Mo₃RuCN (space group Imm2, No. 44), +1% strain along [100], no Poisson relaxation / PBEsol (remark: doubtful: the average over energy may be far from the value at the Fermi level itself, and can even change the other way) / density of states within about 0.2 eV of the Fermi level 0.666 states/eV per atom
CrRh (space group Pmma, No. 51) / LDA / density of states within about 0.2 eV of the Fermi level 0.999 states/eV per atom / mean Fermi velocity 3.524 10⁵ m/s
Nb₂AuC (space group P6₃/mmc, No. 194), (112̄0) in-plane biaxial strain of +3%, no out-of-plane cell relaxation / vdW-DF-cx / density of states within about 0.2 eV of the Fermi level 0.568 states/eV per atom
Au2CuIn (space group I4/mmm), (100) surface, 6.3 Å film / LDA / density of states within about 0.2 eV of the Fermi level 0.324 states/eV per atom
Ca₅Zn₄Ga (space group P4/mmm, No. 123) / LDA / density of states within about 0.2 eV of the Fermi level 0.644 states/eV per atom
TiRh (space group P4/mmm) / WC / density of states within about 0.2 eV of the Fermi level 1.288 states/eV per atom / mean Fermi velocity 3.547 10⁵ m/s
(112̄0) CaBSi surface (space group P6̄m2, No. 187), slab thickness = 10.6 Å / LDA / density of states within about 0.2 eV of the Fermi level 0.436 states/eV per atom
Ag₅Ga₄ (space group I4/mmm, No. 139) / MS1 / density of states within about 0.2 eV of the Fermi level 0.295 states/eV per atom
In₄NAsBi₂ (space group P3m1, No. 156), lattice parameters set to In₄NAsSb₂ values / SCAN / density of states within about 0.2 eV of the Fermi level 0.273 states/eV per atom
Mg₃Au₂In (space group P4/mmm, No. 123) / rVV10 / density of states within about 0.2 eV of the Fermi level 0.339 states/eV per atom
Lu₄ZrAg₅ (space group P4/mmm, No. 123), lattice parameters set to Sc₄ZrAg₅ values / vdW-DF-cx / density of states within about 0.2 eV of the Fermi level 0.724 states/eV per atom
(110) ScHfZn₂ surface (space group Fm3̄m, No. 225), slab thickness = 4.6 Å / HISS / density of states within about 0.2 eV of the Fermi level 0.586 states/eV per atom
ZrTaZn (space group Imma, No. 74) / r²SCAN+SOC / density of states within about 0.2 eV of the Fermi level 0.888 states/eV per atom
Zr₂TiSe₃Te₃ (space group P3m1, No. 156) / LDA / density of states within about 0.2 eV of the Fermi level 0.316 states/eV per atom
CuAl2-type iron digermanide, pressure: 9 GPa / AM05 / density of states within about 0.2 eV of the Fermi level 0.492 states/eV per atom / spin polarisation near the Fermi level -30.14 % / largest spin moment on one atom 1.143 μB; vs expt.: FeGe2 (I4/mcm) at ambient pressure: ordered moment = 1.2 μB (for Fe)
(110) Co₃GaAl₂ surface (space group P4/mmm, No. 123), slab thickness = 8.0 Å / LDA / density of states within about 0.2 eV of the Fermi level 0.772 states/eV per atom
TiCoNi2 (space group P4/mmm), +2% biaxial strain in the (001) plane / WC / density of states within about 0.2 eV of the Fermi level 0.849 states/eV per atom / mean Fermi velocity 1.932 10⁵ m/s / spin polarisation near the Fermi level -62.35 % / largest spin moment on one atom 0.643 μB / energy relative to the unstrained cell 8.484 meV/atom / mean in-plane stress, positive in tension 5.834 GPa
HfNiAg (space group I4mm) / PBEsol / density of states within about 0.2 eV of the Fermi level 0.373 states/eV per atom / mean Fermi velocity 5.014 10⁵ m/s / shear modulus (Hill average) 58.36 GPa / Young's modulus (Hill average) 155.2 GPa / elastic constant C11 199.9 GPa / elastic constant C12 145.7 GPa
CaHfGa (space group P4/nmm, No. 129) / r²SCAN / density of states within about 0.2 eV of the Fermi level 0.609 states/eV per atom / Drude plasma energy (mean over directions) 2.881 eV / Drude plasma energy (in the basal plane) 3.355 eV / Drude plasma energy (along c) 1.546 eV / resistivity times mean free path, ρλ (mean over directions) 22.04 10⁻¹⁶ Ω m² / resistivity times mean free path, ρλ (in the basal plane) 16.45 10⁻¹⁶ Ω m²
Zr₅Te₄ (space group I4/m, No. 87), +2% [100] uniaxial strain / r²SCAN / density of states within about 0.2 eV of the Fermi level 0.602 states/eV per atom / energy relative to the unstrained cell 2.103 meV/atom / uniaxial stress, positive in tension 1.302 GPa
(100) CaLa₂Pt₂ surface (space group P4/mbm, No. 127), slab thickness = 7.9 Å / r²SCAN / density of states within about 0.2 eV of the Fermi level 0.914 states/eV per atom
Cu₃Al₅ (space group Amm2, No. 38) / HSE06 / density of states within about 0.2 eV of the Fermi level 0.240 states/eV per atom
SnMoSe4 (space group C2/m) / r²SCAN+rVV10 / density of states within about 0.2 eV of the Fermi level 0.544 states/eV per atom
Zr₂As (space group P6̄2m, No. 189) / HSE06 / density of states within about 0.2 eV of the Fermi level 0.544 states/eV per atom / shear modulus (Hill average) 74.34 GPa / Young's modulus (Hill average) 189.6 GPa / elastic constant C11 233.9 GPa / elastic constant C12 100.7 GPa / elastic constant C13 93.21 GPa